DFT results

Ba$_{4}$Mn$_{3}$TiO$_{12}$ (R$\bar{3}$m) (at 600 K) was studied in r²SCAN+U, where its lattice thermal conductivity along the a axis within a single 100 nm grain equals 2.2 W m⁻¹ K⁻¹, its κ$_{L}$ along b in a single 100 nm grain equals 2.2 W m⁻¹ K⁻¹ and its grain-interior phonon thermal conductivity parallel to c at 100 nm grain size equals 2.9 W m⁻¹ K⁻¹.
Sc$_{3}$NbN$_{4}$ (P$\bar{3}$m1) was studied in DFT-r2SCAN, where its volume per atom equals 11.1 Å3/atom.
Fr3Be2F8 (R-3m) was studied in DFT-r2SCAN, where its net spin moment μ$_{S}$ from a spin-orbit calculation equals 0.90 μB per formula unit.
ZnWN$_{2}$ (P6$_{3}$mc) was studied in HSE06+D3, where its computed band-gap energy equals 0.68 eV.
Cs2BaMnBr6 (P-3m1) (on the lattice of Cs2SrMnBr6) was studied in DFT-r2SCAN, where its magnetic moment per atom equals 0.50 Bohr magnetons per atom.
ScGaBr$_{4}$ (C2/m) was studied in r²SCAN+rVV10 shifted to the HSE06 gap, where its computed onset–gap separation (E$_{onset}$ − E$_{gap}$) equals 0.89 eV, its energy at which direct absorption first reaches 10 per micrometre equals 3.09 eV, its direct absorption coefficient at 589 nm equals 0.016 per μm and its η$_{max}$ of an ideal 0.5 μm thick solar cell (direct transitions only) equals 4.4 %.
Within r²SCAN+rVV10, Ra$_{2}$HgO$_{2}$Br$_{2}$ (C2/m) is found to have a Hg 5d electron count per atom (filled states) of 9.6, a mercury 5d band centre (filled states only, valence band top at zero) of -5.40 eV, an O 2p electron count per atom (filled states) of 5.3, an oxygen 2p band centre (filled states only, valence band top at zero) of -1.15 eV, a Br 4p electron count per atom (filled states) of 5.8 and a bromine 4p band centre (filled states only, valence band top at zero) of -1.50 eV.
PbSnO3 (C2/m) (+1.5% biaxial strain in the (001) plane) was studied in rev-vdW-DF2, where its volume per atom equals 15.9 Å3/atom. Experimentally, unstrained PbSnO3 (Fd-3m) has a volume of 15.39 Å³/atom (diffraction).